Computed values

1. Cs$_2$NiO$_3$ [Cmcm]: r2SCAN+U density 4.63 g/cm³
2. Nb$_3$Pd [Pm$\bar{3}$n]: DFT (r2SCAN) share of sunlight that a flat surface absorbs 31 %, plasmonic quality −ε1/ε2 at 633 nm 0.17, reflectance at 633 nm 66 %, transmittance of daylight through a film 10 nm thick 11 %, contrast of the reflectance between polarisations at 633 nm 0 points, ratio of the second-greatest to the greatest of the three principal plasma energies 1
3. NaUSn$_6$ [Fm$\bar{3}$m]: DFT-PBE calculated band gap 0.00 eV
4. Zr$_3$MoAl$_2$N$_2$ [P3m1]: MACE-MPA-0 (machine-learned potential) (remark: without LO-TO splitting) top optical phonon 447 cm⁻¹
5. CaPd$_3$Si$_2$ [P6/mmm]: DFT (r2SCAN) calculated band gap 0.00 eV
6. Tl$_2$(BH$_4$)Br [R3m]: r2SCAN+rVV10 volume 18.4 Å³ per atom
7. Mg$_5$Ag [R$\bar{3}$m]: DFT (r2SCAN) density 2.97 g/cm³, energy above competing phases 43 meV/atom, cohesive energy 1.95 eV/atom, states at Fermi level 0.29 per eV per atom
8. LiIn [Pm$\bar{3}$m]: PBEsol with the coupling to phonons Sommerfeld coefficient γ 2.27 mJ/(mol K²)
9. Li$_2$MgPd$_3$ [P$\bar{3}$m1]: DFT (r2SCAN) volume 14.7 Å³ per atom
10. ZnO [F-43m], +1.2% biaxial strain in the (001) plane: PBE+D3 (remark: without LO-TO splitting) top optical phonon 401 cm⁻¹ [measured: ZnO (P63mc): highest zone-centre phonon 552 cm⁻¹ (the silent B1 mode, at 10 K, by inelastic neutron scattering, on a single crystal)]
11. TmOF [R$\bar{3}$m]: DFT (r2SCAN) density 9.13 g/cm³, energy above competing phases 10 meV/atom [measured: TmOF (phase not stated): density 8.93 g/cm³]
12. Nb$_2$W [Cmme]: DFT (r2SCAN) density 11.90 g/cm³, energy above competing phases 21 meV/atom, cohesive energy 6.96 eV/atom, states at Fermi level 0.97 per eV per atom
13. CaPb$_3$ [Pm$\bar{3}$m], same cell size and shape as LaPb$_3$: PBE+D3(BJ) lowest optical phonon at the zone centre (negative if imaginary) 40.47 cm⁻¹
14. zinc phosphorus triselenide [C2/m]: DD-RSH-CAM with spin-orbit coupling calculated band gap 2.53 eV
15. Si3P2 [P21/m]: DFT (r2SCAN) energy of formation -0.08 eV per atom
16. YbTh [Pm$\bar{3}$m]: r2SCAN+rVV10 density 10.86 g/cm³, energy above competing phases 108 meV/atom, cohesive energy 4.20 eV/atom, states at Fermi level 1.01 per eV per atom
17. Nb2W3S5Se5 [Cm], sheet, 2 layers: DFT (r2SCAN) (remark: doubtful: it includes the strain energy of another functional's geometry) cleavage energy -0.02 J/m²
18. Li$_2$MnCrO$_4$ [C2/m]: r2SCAN+U calculated band gap 1.20 eV
19. orthorhombic cadmium diphosphide: hybrid DFT (HSE06) calculated least direct gap 2.43 eV [measured: CdP2 (P43212): band gap 2.02 eV (single crystal, 293 K)]
20. PtCuAl [P3m1]: SevenNet-0 (machine-learned potential) lowest optical phonon at the zone centre (negative if imaginary) 72.79 cm⁻¹
21. MgCo6Ge6 [P6/mmm]: DFT-PBE energy of formation -0.22 eV per atom
22. platinous sulfide [P4$_2$/mmc], uniaxial strain ε = +3% along [001]: PET-OMAD-S (machine-learned potential) volume 18.3 Å³ per atom [measured: unstrained PtS (P42/mmc): volume 18.36 Å³/atom (diffraction)]
23. antiperovskite TlNd₃N: DFT-PBE energy of formation -0.80 eV per atom
24. ScZnAl2 [P4/mmm]: DFT-PBEsol volume 16.5 Å³ per atom
25. MnNiSbSe [P3m1]: r2SCAN+rVV10 largest atomic moment 3.92 μB, magnetisation 0.00 T, size of the spin polarisation at Fermi level 0.0 %, lead of parallel spins over the best other order -23 meV per magnetic atom
26. Rb$_2$SF$_6$ [C2/m]: DFT (r2SCAN) calculated least direct gap 4.80 eV
27. OsSn$_2$ [Fm$\bar{3}$m]: DFT-PBE density 10.70 g/cm³, energy above competing phases 236 meV/atom, cohesive energy 4.68 eV/atom, states at Fermi level 0.92 per eV per atom
28. Ta$_6$NiGe [Pm$\bar{3}$], treated as non-magnetic: DFT (r2SCAN) volume 16.7 Å³ per atom
29. AgBr2 [C2/m], wavelength: 700, thickness: 10: r2SCAN, for the best-conducting or the mean polarisation energy of the lowest plasmon for the best-conducting or the mean polarisation 3.04 eV, photon energy at which transitions between bands give an ε2 of 1 for the best-conducting or the mean polarisation 1.00 eV
30. Hf$_2$SiAsTe$_2$ [P$\bar{4}$m2]: r2SCAN+rVV10 energy of formation -0.85 eV per atom
31. B11 ZrAg [P4/nmm]: EAM (force field) (remark: doubtful: it relaxed to a cell whose proportions differ from the given one's by over 8%) volume 20.4 Å³ per atom [measured: volume 19.85 Å³/atom (diffraction)]
32. LiYZr$_2$O$_6$ [Pmn2$_1$]: hybrid DFT (HSE06) calculated band gap 5.84 eV